Computed values

Within vdW-DF3-opt2, thallium cadmium sulfate [P2$_{1}$3, no. 198] is found to have a formation energy of -1.4 eV/atom.
Within DFT-r2SCAN, Mn2NiAuN [P4/mmm] is found to have a wavelength (dip in reflectance) of 620 nm and a reflectance (dip in reflectance) of 46 %.
FePd4PtP [P4/mmm] was studied in DFT-r2SCAN, where its mean Bader basin volume (Fe) equals 10.6 Å³, its mean Bader basin volume (Pd) equals 15.5 Å³, its mean Bader basin volume (Pt) equals 18.3 Å³ and its mean Bader basin volume (P) equals 12.2 Å³.
wurtzite aluminum nitride was studied in HSE06+D3, where its calculated least direct gap equals 5.83 eV. In experiments on it, the band gap is 6.0 eV (wurtzite, 300 K).
Within DFT-r2SCAN, intermetallic Co$_{4}$IrPd$_{4}$ [P6$_{3}$/mmc, no. 194] is found to have a density of 11.86 g/cm³, an energy above competing phases of 37 meV/atom, a cohesive energy of 4.69 eV/atom and a states at Fermi level of 0.61 per eV per atom.
The (102) surface of Gd3BiO7 [P-1] (ending in 3 O over 3 O and O, from the bulk band edges) was studied in DFT-r2SCAN, where its surface ionization energy equals 6.5 eV.
Within DFT-PBEsol, In$_{2}$PN [P-4m2, no. 115] is found to have a volume of 20 Å³/atom.
the silver magnesium bromide Ag$_{2}$Mg$_{3}$Br$_{8}$ [C2/m, no. 12] was studied in r2SCAN+rVV10, where its volume equals 27 Å³/atom.
Within r2SCAN+U, MnPaGe$_{2}$O$_{8}$ [I-4m2, no. 119] is found to have a colour CIELAB (L*) of 38, a colour CIELAB (a*) of 0.00, a colour CIELAB (b*) of -5 and a colour CIELAB (C*) of 5.
LiBePO4 [I-4] was studied in DFT-r2SCAN, where its electron mass (in the ab plane) equals 0.58 m_e and its electron mass (along c) equals 0.61 m_e.
Within DFT-r2SCAN, α-VIr [Cmmm, no. 65] (uniaxial [010] strain of -1.2%) is found to have a volume of 14 Å³/atom. In experiments on unstrained VIr (Cmmm), the volume is 13.67 Å³/atom (diffraction).
Within r2SCAN+rVV10, the cesium strontium copper chloride Cs$_{2}$SrCu$_{2}$Cl$_{6}$ [C2/m, no. 12] is found to have an energy above hull of 48 meV/atom, a cohesive energy of 3.65 eV/atom and a density of 3.51 g/cm³.